First-principles data

Q: What does HSE03 give for N substituting for C in UB2C in R-3m (1 in 6)?
A: The mean density of states in a window of roughly ±0.4 eV centred on E$_F$ is 0.303 states/eV per atom, the degree of spin polarisation around E$_F$ is 15.71 %, the cell spin magnetic moment is 11.48 Bohr magnetons and the largest local magnetic moment (spin contribution) is 1.722 Bohr magnetons.

Task: estimate the r2SCAN meta-GGA result for ordered Ba$_{0.5}$Sr$_{0.5}$Zn$_2$Bi$_2$ in P4/mmm (SL with (m, n) = (1, 1)) (remark: doubtful: the k-mesh, or the interpolation on it, may be too coarse).
Answer: mean density of states in a window of roughly ±0.4 eV centred on E$_F$ 0.273 states/eV per atom

Task: estimate the DFT (PBEsol) result for Sc$_4$SiTe$_3$ in I4/mmm.
Answer: mean density of states in a window of roughly ±0.4 eV centred on E$_F$ 0.447 states/eV per atom

Q: What does r2SCAN meta-GGA give for Y$_3$LuO in Pm-3m?
A: The mean density of states in a window of roughly ±0.4 eV centred on E$_F$ is 1.104 states/eV per atom and the highest zone-center phonon frequency of the computed cell is 274.8 cm⁻¹.

Q: What does mBEEF give for iridium on a lattice site in Pt in Fm-3m (sublattice concentration 1/27)?
A: The mean density of states in a window of roughly ±0.4 eV centred on E$_F$ is 1.413 states/eV per atom.

Q: What does DFT (PBEsol) give for a sulfur-for-phosphorus substitution (site 4 of 4) in Zr$_7$P$_4$ in P-1 (sublattice concentration 1/16)?
A: The mean density of states in a window of roughly ±0.4 eV centred on E$_F$ is 0.677 states/eV per atom.

Task: estimate the DFT (PBEsol) result for the neutral hydrogen interstitial in Ba$_3$Pd$_4$Au$_4$ in I-42m (33 atoms per supercell).
Answer: mean density of states in a window of roughly ±0.4 eV centred on E$_F$ 0.220 states/eV per atom

Q: What does vdW-DF3-opt2 give for CoGe$_2$ in Cmce (+3% (100) biaxial strain, out-of-plane dimension fixed)?
A: The mean density of states in a window of roughly ±0.4 eV centred on E$_F$ is 0.546 states/eV per atom.

Q: What does r2SCAN+rVV10 give for TaSn$_2$PtS$_8$ in P2/m ((001) in-plane biaxial strain of +0.5%) (remark: doubtful: the average over energy may be far from the value at the Fermi level itself, and can even change the other way)?
A: The mean density of states in a window of roughly ±0.4 eV centred on E$_F$ is 0.229 states/eV per atom.

When MgV2O4 (Fd-3m) is measured, the ordered moment is 0.47 μB (for V, the component along c, at a low temperature, by neutron diffraction, on a single crystal).
Task: estimate the optB88-vdW result for spinel MgV$_2$O$_4$ ((001) in-plane biaxial strain of +3%) (remark: not the ground state).
Answer: mean density of states in a window of roughly ±0.4 eV centred on E$_F$ 0.570 states/eV per atom, degree of spin polarisation around E$_F$ 84.29 % and largest local magnetic moment (spin contribution) 1.781 Bohr magnetons

Task: estimate the DFT (PBEsol) result for NbSi in F-43m.
Answer: mean density of states in a window of roughly ±0.4 eV centred on E$_F$ 1.001 states/eV per atom and ΔE (vs. Cmmm phase) 1390 meV atom⁻¹

Task: estimate the r2SCAN-L result for Ga$_3$Al$_3$N$_5$P in Pmm2 (remark: doubtful: the average over energy may be far from the value at the Fermi level itself, and can even change the other way).
Answer: mean density of states in a window of roughly ±0.4 eV centred on E$_F$ 0.034 states/eV per atom

Q: What does r2SCAN meta-GGA give for melanothallite (Cu$_2$OCl$_2$)?
A: The mean density of states in a window of roughly ±0.4 eV centred on E$_F$ is 0.681 states/eV per atom.

Task: estimate the r2SCAN-L result for a silver-for-magnesium substitution in MgWPt$_2$ in P4/mmm (sublattice concentration 1/8).
Answer: mean density of states in a window of roughly ±0.4 eV centred on E$_F$ 0.490 states/eV per atom

Q: What does rev-vdW-DF2 give for a neutral vacant indium site (site 1 of 2) in Pd$_{12}$AuIn$_3$ in P4/mmm (32 atoms per supercell)?
A: The mean density of states in a window of roughly ±0.4 eV centred on E$_F$ is 0.927 states/eV per atom.

Q: What does r2SCAN+D3(BJ) give for NbW3S4Se4 in P-6m2 (-1% biaxial strain in the (0001) plane)?
A: The mean density of states in a window of roughly ±0.4 eV centred on E$_F$ is 0.220 states/eV per atom, the energy relative to the unstrained structure is 3.413 meV atom⁻¹ and the mean in-plane stress σ$_∥$ (positive = tensile) is -2.713 GPa.